| Crystal | Space group | System | Method | Remark | Computed VBM–CBM gap [eV] | measured |
|---|---|---|---|---|---|---|
| monoclinic VPbCsO4 | P2_1/m, #11 | - | r²SCAN | - | 3.88 | - |
| tetragonal YBaNO | P4/mmm, #123 | - | HSE12s | - | 0.96 | - |
| cubic CeBaAsP | F-43m, #216 | - | HSE06 | - | 0.95 | - |
| orthorhombic Bi2Sn2Mg7 | Cmmm, #65 | - | HSE06 | - | 0.15 | - |
| orthorhombic Hg3TeCl4 | Pbca, #61 | - | r2SCAN+rVV10 | - | 2.56 | - |
| fluorite cadmium fluoride | - | - | HSE06 | - | 5.21 | band gap = 7.8 eV (an indirect gap, at an unstated temperature) |
| orthorhombic Zr4N4AtI3 | Pmm2, #25 | - | HSE06+D3(BJ) | - | 1.96 | - |
| hexagonal hafnium ditelluride (HfTe2) | P6_3mc, #186 | (0001) biaxial strain, ε = -1% | optB88-vdW | - | 0.00 | - |
| tetragonal ZrGaKCl6 | P4_2nm, #102 | - | HSE06 | - | 3.65 | - |
| C9H6F3NOS | P21 | - | r2SCAN+rVV10 | - | 3.61 | - |
| tetragonal CuNdLi2OSeS | P4/nmm, #129 | - | HSE06 | 4f levels left out | 3.07 | - |
| Tl2ZrS3 | P21/m | - | HSE06 | - | 1.42 | - |
| CoNpF6 | C2/m | - | HSE06 | - | 3.73 | - |
| triclinic Mo10Ag6O33 | P-1, #2 | - | HSE06 | - | 3.12 | - |
| monoclinic Al4NbTi3 | C2/m, #12 | - | r2SCAN+SOC | - | 0.00 | - |
| tetragonal Fe4MoHf5 | P4/mmm, #123 | - | r²SCAN | - | 0.00 | - |
| orthorhombic NaTlRhMo2O15P3 | Pmmn, #59 | - | r2SCAN+U | - | 1.29 | - |
| rhombohedral GaYB2O6 | R-3, #148 | - | HSE06 | - | 6.98 | - |
| O3-NaTiS2 | R-3m | (11-20) surface, 13.9 Å film | HISS | - | 0.00 | - |
| Ca5B3O9F | Cm | +6.75% shear strain between [100] and [010] | vdW-DF | - | 4.65 | - |
| orthorhombic Sn2SrTe3 | Pmc2_1, #26 | - | HSE06 | - | 0.88 | - |
| rhombohedral Pd5Ba6O15 | R32, #155 | - | PBEsol+DMFT | - | 1.60 | - |
| cubic ZnIr2Mn | Fm-3m, #225 | - | r²SCAN | - | 0.00 | - |
| trigonal CrSr3Sb2O9 | P-3m1, #164 | - | HSE06 | - | 0.00 | - |
| hexagonal AgYSi | P-62m, #189 | - | HSE06 | - | 0.00 | - |
| tetragonal Al3AgNi2 | P4/mmm, #123 | (110) surface plane, 6.1 Å thick layer | r2SCAN+rVV10 | - | 0.00 | - |
| orthorhombic Zn3Fe3Ru2OsTa3 | Imm2, #44 | - | HISS | - | 0.00 | - |
| hexagonal RhIr | P-6m2, #187 | - | r²SCAN | - | 0.00 | - |
| KNd3Te8 | P21/c | - | HSE06 | 4f levels left out | 0.89 | - |
| RhAsTe | P213 | - | HSE06 | - | 1.04 | - |
| hexagonal BaLiSb | P-6m2, #187 | using the LiBaAs cell parameters | PBEsol | - | 0.35 | - |
| rhombohedral SnZnLi2F6 | R3, #146 | - | HSE06 | - | 4.57 | - |